Sr2Ti2As2OF2 in I4/mmm; PET-OMat-S (machine-learned potential); volume 18 Å³/atom
trigonal magnesium vanadium oxide (Mg2VO3) in P-3m1; r²SCAN+U+rVV10; volume 9 Å³/atom
orthorhombic Y4As3S in Cmmm; PET-OMAD-S (machine-learned potential); volume 23 Å³/atom
orthorhombic Nb-Mo-Ir-Co compound Nb3MoIr6Co6 in Imm2; GGA-PBEsol; volume 13 Å³/atom
rhombohedral rubidium uranium tin selenide (Rb3U3SnSe8) in R-3m; r²SCAN+rVV10; volume 33 Å³/atom
monoclinic NbOBrI2 in C2/m, (010) biaxial strain, ε = +1%; r²SCAN+D3(BJ); volume 30 Å³/atom
V3Ag2 in Fmmm; GGA-PBEsol; volume 14 Å³/atom
monoclinic rubidium sodium thallium iodide (Rb2NaTlI4) in P2/m; r²SCAN+rVV10+SOC; volume 43 Å³/atom
orthorhombic Y2B3C2 in Cmmm; optB86b-vdW; volume 12 Å³/atom; vs expt.: volume = 12.16 Å³/atom (diffraction)
tetragonal Ta-W-Ir compound Ta2W2Ir in I4/mmm; PET-OMat-S (machine-learned potential); volume 17 Å³/atom
TiFeBC in P4/nmm; GGA-PBEsol (remark: not the ground state); volume 10 Å³/atom
orthorhombic Cu2GeSSe2 in Cmc21; r²SCAN; volume 20 Å³/atom
triclinic Sr3Bi9Ta7SiO36 in P1; r²SCAN; volume 14 Å³/atom
rhombohedral RbNiPO4 in R-3; r²SCAN+U; volume 14 Å³/atom
tetragonal ordered Mg0.5Hg0.5GeP2 in I-4; PET-MAD-S 1.6+D3(BJ) (machine-learned potential); volume 22 Å³/atom
orthorhombic Ba5Sb2Te in Cmcm; r²SCAN+rVV10; volume 42 Å³/atom
tetragonal ordered CuIn0.5Al0.5Se2 in I-4, (001) biaxial strain, ε = +0.75%; DFT-LDA; volume 22 Å³/atom
Ni8ZnGe2 in C2/m; r²SCAN; volume 11 Å³/atom
orthorhombic La-Pd-Ag compound La3Pd2Ag9 in Immm; r²SCAN; volume 21 Å³/atom
Li2Ni3F8 in P4332; r²SCAN+U; volume 11 Å³/atom
tetragonal bismuth oxyiodide in P4/nmm; HSEsol; volume 24 Å³/atom; vs expt.: volume = 24.34 Å³/atom (295 K, diffraction)
Ba2Ni in R-3m; SevenNet-0 (machine-learned potential); volume 45 Å³/atom
orthorhombic Cu-Ir compound CuIr3 in Cmmm, [100] axis strained uniaxially by -1.2%; r²SCAN; volume 14 Å³/atom
monoclinic iron chromium selenide (FeCr2Se4) in C2/m; r²SCAN; volume 19 Å³/atom